InGaN2 (R3m), +1.2% uniaxial strain along [0001]
functional: HSE06@PBE
calculated smallest direct gap: 1.105 eV
experiment: In0.5Ga0.5N (alloy, wurtzite, P63mc): band gap = 1.75 eV (film, 295 K, optical absorption)

H4CdZnO4 (P2/m), sheet, 1 layer
functional: r2SCAN+D3(BJ)
cleavage energy: 0.61 J/m²

NaLiO (Pnma)
functional: r2SCAN
density: 2.11 g/cm³
energy above competing phases: 41 meV/atom
cohesive energy: 3.46 eV/atom

LaAgCd (P6̄2m)
functional: r2SCAN with the coupling to phonons
Sommerfeld coefficient γ in r2SCAN: 14.01 mJ/(mol K²)

BPS4 (I-4)
functional: PBEsol
electron effective mass: 2.05 electron masses

cubic elpasolite Cs₂KInCl₆
functional: HSE06
calculated least direct gap: 5.05 eV

Rb3BiF6 (I4/m)
functional: r2SCAN
formation energy: -2.81 eV per atom

AlB₂N₃ (I4̄m2), -1.6% isotropic strain within the (001) plane
functional: MS2
energy relative to the unstrained cell: 8.273 meV/atom
mean in-plane stress, positive in tension: -10.92 GPa